Computed values

C8H14 [P21/c] by r2SCAN+rVV10 => ΔH_f -0.1 eV atom⁻¹
MgZrPtAg (110) [F4̄3m], 7.0 Å thick by HSE06 (remark: doubtful: it includes the strain energy of another functional's geometry) => γ_surf 1.3 J m⁻²
largely disordered CrTl/a-Al₂O₃ stack, with 7 interfacial O atoms per nm² by r²SCAN (remark: a learned potential made the glass; this method failed its lab check) => effective metal work function 4.572 eV
Cu₄(NH₃)(CN₂)₂ [P6₃mc] by r²SCAN => ΔH_f 0.1 eV atom⁻¹
Y2Ag3 [Fdd2] by r²SCAN => ⟨q_Bader⟩(Y) 1.61 e, ⟨q_Bader⟩(Ag) -1.07 e
TiBi [P2₁3] by PET-OMAD-S (machine-learned potential) => VRH shear modulus G 33.39 GPa, Hill Young's modulus E_H 89.17 GPa, elastic stiffness constant C11 163.3 GPa, elastic stiffness constant C12 53.63 GPa, elastic stiffness constant C44 23.68 GPa, ν (Hill average) 0.335
CrPt12 [Im-3] by SevenNet-l3i5 (machine-learned potential) (remark: not the ground state) => lowest Γ-point phonon frequency excluding acoustic modes (imaginary reported as negative) 72.46 1/cm
NbAl₂Mn₃ [P4/mmm] by r2SCAN+rVV10 => calculated VBM–CBM gap 0.0 eV
α-AgVO₃ by r²SCAN => ΔE_hull 5 meV/atom, atomization energy per atom 5.06 eV atom⁻¹, volumetric mass density 4.76 g cm⁻³; vs experiment: AgVO3 (orthorhombic): density 5200 kg/m³, or 5.2 g/cm³
majindeite (Mg₂Mo₃O₈), point defect Mn_Mg (4-fold site), 1-in-4 replacement by r2SCAN+rVV10 => total spin magnetic moment of the cell 5 μ_B
NaC₆ [R3̄m] by r²SCAN => ΔH_f 0.0 eV atom⁻¹
CaZrO₃ [Cmcm] by MACE-MPA-0 (machine-learned potential) => ΔH_f -3.4 eV atom⁻¹; vs experiment: CaZrO3 (Pnma): formation enthalpy -1767 kJ/mol (298 K, Kubaschewski's thermochemical tables)
MoPt₆Cu [P4/mmm] by r²SCAN => reflectance at 450 nm 71 %, reflectance at 550 nm 74 %, reflectance at 633 nm 73 %, reflectance at 650 nm 73 %
Ca₂MgSiTe [P4/nmm] by r2SCAN, from the elastic constants => longitudinal sound velocity v_l (polycrystalline average) 5.18 km s⁻¹, polycrystalline transverse sound velocity 3.15 km s⁻¹, elastic Debye temperature 344 K
SrNbWTe₅ [Pm] by r²SCAN => maximum atomic magnetic moment μ_max 0.46 μ_B, spontaneous magnetization 0.01 T, Fermi-level spin polarization magnitude 18 %, energy by which FM order is favored over the best competing order 5 meV per magnetic atom
Sr₃Sn₂N₂ [P2₁/m] by r2SCAN+rVV10 => reflectance dip wavelength 510 nm, reflectance R(λ_dip) 29 %
Sr2YbIrO6 [P21/c] by HSE06 => calculated smallest valence-to-conduction band separation at the same k-point 1.02 eV
ZrO2 [P42/nmc], As on O's site by DD-RSH-CAM (remark: further charges may be stable) => (+1/-1) thermodynamic transition level above the valence band edge 4.24 eV, (+1/-1) thermodynamic transition level below the conduction band edge 2.42 eV
K₂TbIO₆ [Fm3̄m] by r²SCAN (remark: 4f levels left out) => calculated smallest valence-to-conduction band separation at the same k-point 3.11 eV, calculated band gap with SOC 3.07 eV, calculated min. direct gap (incl. SOC) 3.11 eV
Ra(OH)At·4H₂O [P1̄] by r2SCAN+rVV10 => number of electrons in occupied 2p states per O atom 5.1, mean energy of the filled oxygen 2p states measured from the valence band edge -4.60 eV, number of electrons in occupied 1s states per H atom 0.4, mean energy of the filled hydrogen 1s states measured from the valence band edge -7.52 eV, number of electrons in occupied 6p states per At atom 5.6, mean energy of the filled astatine 6p states measured from the valence band edge -0.75 eV
YCo(CN)₆ (101̄0) [P6₃/mmc], top layer 2 N, then Y by r²SCAN => γ_surf 0.7 J m⁻²
Li₂Cu₂IrO₆ [C2/m] by r²SCAN => ΔE_hull 60 meV/atom, atomization energy per atom 4.32 eV atom⁻¹, volumetric mass density 6.31 g cm⁻³, DFT+SOC formation energy -1.139 eV atom⁻¹
LaAu4GaAl8 [I4/mmm] by r²SCAN => ΔH_f -0.6 eV atom⁻¹
ZnTe [F4̄3m], point defect Znᵢ by DD-RSH-CAM => E_ZPL (electron capture, initial charge +2) 1.41 eV, d_FC (electron capture, initial charge state +2) 0.36 eV, PL peak position for radiative electron capture by the +2 charge state 1.05 eV, spectral width of the emission at T = 300 K (e⁻ capture, initial q = +2) 0.32 eV
Ba₂Rh₂Zn [R3̄m], biaxially strained by -2.4% in the (0001) plane, cell otherwise fixed by PET-OMat-S (machine-learned potential) (remark: without LO-TO splitting) => highest optical phonon frequency at Γ 228 1/cm
Sn₂(SO₄)₃ [P1̄], point defect N_O, on the 2i (0.31, 0.77, 0.03) site by HSE06 => (+1/0) thermodynamic transition level above the valence band edge 0.86 eV, (+1/0) thermodynamic transition level below the conduction band edge 3.76 eV, (0/-1) thermodynamic transition level above the valence band edge 1.28 eV, (0/-1) thermodynamic transition level below the conduction band edge 3.34 eV
Mo₄V [I4/m] by PET-OMat-S (machine-learned potential) (remark: without LO-TO splitting) => highest optical phonon frequency at Γ 277 1/cm
MnCoNi₂ (100) [I4/mmm], 6.9 Å thick by PET-OMat-S (machine-learned potential) => γ_surf 2.3 J m⁻²
Sr₂MnTaO₆ [P2₁/c], calculated at 600 K by r2SCAN+U => Λ_median of heat-carrying phonons 4.6 nm, thermal-conductivity-weighted median phonon group velocity 2.7 km s⁻¹, median relaxation time of heat-carrying phonons 1.7 ps
Ca₂BiSbO₆ [R3̄], point defect Sn_Sb, 1-in-4 replacement by optB88-vdW (remark: doubtful) => total spin magnetic moment of the cell 0.403 μ_B, maximum atom-resolved spin moment 0.025 μ_B
Cu₂ZnSnSeS₃ [P1], point defect V_Sn, under the most favorable growth conditions for the defect by r2SCAN with HSE06 band edges (remark: further charges may be stable) => formation energy with the Fermi level at midgap 3.36 eV
Nb₇Cr [I4/mmm] by PBEsol => elastic stiffness constant C33 271.8 GPa, elastic stiffness constant C44 13.93 GPa, ν (Hill average) 0.434, polycrystalline longitudinal sound velocity 5.048 km s⁻¹, v_t (polycrystal) 1.726 km s⁻¹, θ_D from the mean sound velocity 228.7 K